Computed values

Crystal, Space group, Case, Theory, Remark, Result, measured
Ba2YbInSe5, #36, -, r²SCAN+rVV10, -, "sizes of spin moments (with spin-orbit coupling, Yb) 0.59 μB", -
NaAlSeS, #24, -, r2SCAN, -, energy above hull 7 meV/atom; cohesive energy 3.86 eV/atom; density 2.76 g/cm³, -
MnB4, #71, spins 120° spiral, PBEsol, -, volume 7.2 Å³/atom, MnB4 (C2/m): volume = 7.33 Å³/atom (diffraction)
Ba4RhSbO8, Cmmm, -, r2SCAN, -, highest polar longitudinal frequency 691 cm-1, -
KRuO3, #148, -, r²SCAN shifted to the HSE06 gap, -, refractive index at long wavelengths 2.43; electronic permittivity 5.92; refractive index at 589 nm 2.86; birefringence at long wavelengths 0.539; birefringence at 589 nm 0.874; onset of direct absorption at 1 per μm 2.22 eV, -
CsCaPmCl6, P-31c, -, r²SCAN+rVV10, -, formation energy -2.65 eV/atom, -
CdI2-type MgCl2, -, -, r²SCAN+rVV10, -, rms displacement along one axis at 0 K (Mg) 0.061 Å; rms displacement along one axis at 0 K (Cl) 0.056 Å, -
Fe2Co2Al, R-3m, -, r2SCAN, -, states at the Fermi level per eV per atom of its element (Fe 3d) 0.35; states at the Fermi level per eV per atom of its element (Co 3d) 0.41; states at the Fermi level per eV per atom of its element (Al 3p) 0.23, -
MgMo2O2(PO4)2, #1, -, r²SCAN+U shifted to the HSE06 gap, -, calculated onset above band gap 0.00 eV; onset of direct absorption at 10 per μm 1.97 eV; efficiency of an ideal solar cell 0.5 μm thick by direct absorption 21.9 %, -
CaBiAuSe3, #11, -, r²SCAN+rVV10, -, colour CIELAB (L*) 69; colour CIELAB (a*) -1; colour CIELAB (b*) -5; colour CIELAB (C*) 5, -
ScPt3Zn2, #123, -, r2SCAN, -, mean Bader basin volume (Sc) 9.8 Å³; mean Bader basin volume (Pt) 20.2 Å³; mean Bader basin volume (Zn) 10.2 Å³, -
TlCuZrS3, #63, -, r²SCAN + spin-orbit coupling, "The undoped crystal's own electrons and holes change the coefficient by 10 μV/K or more up to 10¹⁹ per cm³ at 900 K, and the second set's often at heavier doping and lower temperature too. Those values hang on the gap, and on giving electrons and holes the same relaxation time. r2SCAN usually makes a gap too narrow", undoped conductivity over relaxation time (600 K) 0.0020 ×10¹⁸ per Ω m s; undoped conductivity over relaxation time (900 K) 0.059 ×10¹⁸ per Ω m s, -
Gd2AgSi3, #70, -, r²SCAN+rVV10, the magnetic order is undecided, magnetic moment 0.00 μB/atom, -
V2Al3, P4132, "(001) surface, 10.0 Å film", PBEsol, -, calculated band gap 0.00 eV, -
SrLa2Zn3Ag3, #189, -, vdW-DF3-opt1, -, density of states within about 0.2 eV of the Fermi level 0.765 states/eV per atom, -
RbCd2BO3BrCl, R3, -, PBEsol, -, lowest optical phonon at the zone centre (negative if imaginary) 25.98 cm⁻¹, -